Rb2NaCeF8 (space group I-4m2)
functional: r²SCAN
magnetisation μ_0M: 0.055 T

AlSiP (space group Cm)
functional: GGA-PBEsol
volume: 20.4 Å3/atom

Ce3In (space group Pm-3m)
functional: r²SCAN
plasma energy: 1.79 eV
root mean square (RMS) electron velocity on the Fermi surface: 1.29 ×10⁵ m/s
product of resistivity and mean free path: 28.9 ×10⁻¹⁶ Ω m²
charge-current spin polarization P_j: -53 %

Sc4MgAgZn2 (space group R-3m)
functional: r²SCAN
C11: 138 GPa
C12: 48.6 GPa
C13: 34.4 GPa
C33: 154 GPa
C44: 33.8 GPa
C14: -16.6 GPa

Rb2KTeH (space group P4/mmm)
functional: PET-OMat-S (machine-learned potential)
volume: 34.8 Å3/atom

Rb3AcPu2Te6 (space group C2/m)
functional: r2SCAN+rVV10
magnitude of the spin contribution to the plutonium magnetic moment in the presence of SOC: 4.81 μ_B
total spin magnetization with SOC: 9.74 μB per formula unit

monoclinic Cu2SiS3, electrons
functional: r2SCAN+SOC
remark: The undoped crystal's own electrons and holes change the coefficient by 10 μV/K or more up to 10¹⁸ per cm³ at 900 K, and the second set's often at heavier doping and lower temperature too. Those values hang on the gap, and on giving electrons and holes the same relaxation time. r2SCAN usually makes a gap too narrow. HSE06 gives these bands a gap of 1.75 eV
(PF/τ)_max (300 K): 14 ×10¹⁰ W/(m K² s)
(PF/τ)_max (600 K): 32 ×10¹⁰ W/(m K² s)
(PF/τ)_max (900 K): 46 ×10¹⁰ W/(m K² s)

Ti4PdInC2 (space group P-6m2), on the lattice of Ti4CuInC2
functional: GGA-PBEsol
calculated band gap E_g: 0.00 eV

La3InO6 (space group Cmc21)
functional: r²SCAN
effective mass of electrons: 0.60 m_0

orthorhombic YFeO3
functional: r2SCAN+D4
E_form: -2.86 eV atom⁻¹

Sr2OTe (space group P4/nmm), in the unit cell of Ba2OTe
functional: revPBE0
calculated E_g^dir: 3.623 eV

K2ThI6 (space group P-31m)
functional: r2SCAN+rVV10 shifted to the HSE06 gap
threshold energy for direct absorption of 1 per micrometer: 4.48 eV
calculated onset energy in excess of the band gap E_g: 0.22 eV
threshold energy for direct absorption of 10 per micrometer: 4.54 eV
absorption coefficient at 589 nm from direct transitions: 0.00 per μm
ideal PCE at 0.5 μm absorber thickness (direct transitions only): 0.0 %

WB2 (10-12)/Au (100) interface, lattice match 3
functional: r2SCAN+rVV10
work of separation: 3.08 J m-2
shortest distance across the interface: 2.19 Å
interfacial contact potential: -0.401 eV

BaCuScS3 (space group Cmcm)
functional: HSE
calculated band gap E_g: 1.77 eV
observed: optical gap 2.06 eV (at an unstated temperature, by diffuse reflectance, on a powder)

Sc2MgTiO (space group P4/mmm)
functional: r²SCAN
interband imaginary permittivity ε″ at 3 eV: 12
interband imaginary permittivity ε″ at 5 eV: 6.9

ML PtTe2 contacted by graphite
functional: r2SCAN+rVV10
unrelaxed work of adhesion: 0.297 J m-2
height of the monolayer above the substrate surface: 3.63 Å
WF of the contact: 4.12 eV
VL shift on addition of the two-dimensional layer: 0.341 eV